DFT-r2SCAN predicts that Sr2TaO3N in Immm has a CBM effective mass of 0.30 m0.
r2SCAN+rVV10 predicts that In2Ge3Se2Cl2 in Cm has a volume per atom of 27 Å³ per atom.
PBE+D3 gives rocksalt CdS in Fm-3m a volume per atom of 20 Å³ per atom. Experimentally, CdS (F-43m) has a volume of 24.81 Å³/atom (diffraction).
DFT-HSE06 gives Tl2CsCl6 in F-43m a calculated band gap of 0.0 eV.
rev-vdW-DF2 gives a 2D sheet of ordered GeTe0.5Se0.5 in Pmc21 (4L) (remark: doubtful) a cleaving energy of 0.5 J/m².
DFT-PBEsol gives Zn2Ag in I4/mcm a softest optical mode frequency at q = 0 (negative if unstable) of -33.85 1/cm.
PBEsol predicts that MoS2: monolayer MoS2 with 2 C and 2 H added, and 2 S removed, structure ceebb0 has an energy difference ΔE with respect to the starting configuration of -0.34 eV.
DFT-PBEsol gives antifluorite Na2Te ([110] axis strained by +1.6%, remaining dimensions unchanged) an E(ε) − E(0) of 0.687 meV per atom and a uniaxial tensile stress (negative in compression) of 0.569 GPa.
DFT-r2SCAN gives ZnAg in Fd-3m a ρ_calc of 9.118 g/cm3, a mean nearest-neighbour distance of 2.737 angstrom, a cell parameter a of 6.320 angstrom and an average distance from the Ag site to its 8 nearest neighbors of 2.737 angstrom.
DFT-r2SCAN gives NiPtCoFe in Pmmm (remark: doubtful: it includes the strain energy of another functional's geometry) an E_f of -0.2 eV per atom.
evGW0 predicts that HfNI in Pmmn has a calculated band gap of 3.3 eV.
DFT-r2SCAN predicts that KB3O5 in C2/c has a calculated minimum direct band gap of 5.43 eV.
WC predicts that Cd3SnTe4 in R3m (on the lattice of SnGe3Te4) has a DOS near E_F (about ±0.2 eV) of 0.210 states/eV per atom.
DFT-PBEsol predicts that rock-salt LiBr in Fm-3m (at 5 GPa) has an incompressibility of 49 GPa. In experiments on LiBr (Fm-3m) at ambient pressure, the bulk modulus is 26.3 GPa (4.2 K).
DFT-PBEsol gives cubic perovskite CaCsF3 (remark: without LO-TO splitting) a maximum zone-center phonon frequency (no LO-TO splitting) of 367 1/cm.
Slack's formula on r2SCAN+rVV10's elastic constants predicts that PbCa2I6 in P-3m1 has a κ_lat at 300 K from Slack's equation of 0.6 W m⁻¹ K⁻¹.
DFT-r2SCAN predicts that Tl4Hg2TmNa in P4/mmm has an E_f of -0.2 eV per atom.
phonons alone in r2SCAN, at 300 K predicts that ZnPd2Ca2 in Immm has a r2SCAN electron mean free path at 300 K of 16.0 nm.
r2SCAN+rVV10, from the Fermi surface predicts that YZn6Ga2 in P4/mmm has a ⟨ω_p⟩ of 5.85 eV.
r2SCAN+rVV10 predicts that PrMg2Au4 in I4/mmm has a ρ_calc of 11.78 g/cm3, an energy above the lowest-energy combination of other phases of -24 meV per atom and a DOS(E_F) of 0.43 per eV per atom.
DFT-r2SCAN predicts that Sn2Mg3LiNa in Ima2 has a ρ_calc of 3.42 g/cm3, an energy above the lowest-energy combination of other phases of 16 meV per atom, a cohesive energy of the solid of 2.33 eV per atom and a DOS(E_F) of 0.017 per eV per atom.
DFT-PBEsol predicts that Ru2LaP2 in I4/mmm has a ρ_calc of 7.85 g/cm3 and a DOS(E_F) of 0.48 per eV per atom.
PET-OMAD-S (machine-learned potential) gives InBPSb in P3m1 a Voigt–Reuss–Hill shear modulus of 42.56 GPa, a Hill Young's modulus E_H of 107.1 GPa, an elastic tensor component C11 of 131.8 GPa, an elastic tensor component C12 of 41.59 GPa, an elastic tensor component C13 of 34.09 GPa and an elastic tensor component C33 of 187.1 GPa.
DFT-r2SCAN gives TiReSi in P-62m an E_f of -0.8 eV per atom.